DFT results

We ran vdW-DF-cx on orthorhombic LaGaO3 [Pnma] and found that its atomic volume is 11.8 Å^3/atom. In the lab, it shows a volume of 11.78 Å³/atom (diffraction). We ran PBEsol on Mo2WTaC4 [No. 156] (biaxially strained by +2% in the (0001) plane) and found that its atomic volume is 10.8 Å^3/atom.